First-principles data

AsBF4Hg3Te (P3m1)
functional: r2SCAN+rVV10
volume: 21 Å³ per atom

Ga3Al2N4Sb (R3m)
functional: SevenNet-l3i5 (machine-learned potential)
volume: 14 Å³ per atom

calcium aluminum oxide (Ca3AlO) (Pm-3m)
functional: r²SCAN
volume: 22 Å³ per atom

NbB2 (P63/mmc)
functional: HSE
volume: 10 Å³ per atom

GdVO3 (Pnma)
functional: r2SCAN+U
volume: 12 Å³ per atom

intermetallic CoNi2Sn4 (C2/m)
functional: SevenNet-0 (machine-learned potential)
volume: 18 Å³ per atom

Na2AgRhCl6 (R3)
functional: PET-OMat-S+D3(BJ) (machine-learned potential)
remark: doubtful: it relaxed to a cell whose proportions differ from the given one's by over 8%
volume: 23 Å³ per atom

Cu2NbO8SmSr2 (I4/mcm)
functional: r2SCAN+U
volume: 13 Å³ per atom

mercurous sulfate (P2/c)
functional: r2SCAN+D3
volume: 17 Å³ per atom
experiment: volume = 16.61 Å³/atom (diffraction)

intermetallic V2Ni5Ru (Pbam)
functional: r²SCAN
volume: 11 Å³ per atom

ordered In0.8Al0.2As0.6Sb0.4 (R3m)
functional: GGA-PBEsol
volume: 30 Å³ per atom

C2H14B2N2 (P2_1/c)
functional: r2SCAN+rVV10
volume: 8 Å³ per atom
experiment: volume = 8.33 Å³/atom (100 K, diffraction)

La4MgMo2O12 (R-3)
functional: HSE
volume: 12 Å³ per atom

CdSb2 (I4122)
functional: GGA-PBEsol
volume: 31 Å³ per atom

PSF3 (Pmn21), at 1.5 GPa
functional: PBEsol+D3
volume: 15 Å³ per atom

intermetallic BaSrZn5 (Pnma)
functional: r²SCAN
volume: 23 Å³ per atom

intermetallic AgMgBi (F-43m), at 3 gigapascals
functional: r²SCAN
volume: 24 Å³ per atom

potassium thallium scandium fluoride (KTl2ScF6) (Fm-3m)
functional: r²SCAN
volume: 18 Å³ per atom

intermetallic MnFePtNi (Imm2)
functional: HSE
remark: doubtful: it relaxed to a cell whose proportions differ from the given one's by over 8%
volume: 14 Å³ per atom

intermetallic LaZnGa (P6_3/mmc)
functional: r²SCAN
volume: 24 Å³ per atom

HgMg2STe2 (Imm2)
functional: HISS
volume: 30 Å³ per atom

intermetallic Mg2Ir3Sn2 (R-3m)
functional: r²SCAN
volume: 18 Å³ per atom

lithium yttrium actinium telluride (Li2YAcTe4) (P2/m)
functional: r2SCAN+rVV10
volume: 31 Å³ per atom

Fe7Ti5O18 (P1)
functional: r2SCAN+U
volume: 11 Å³ per atom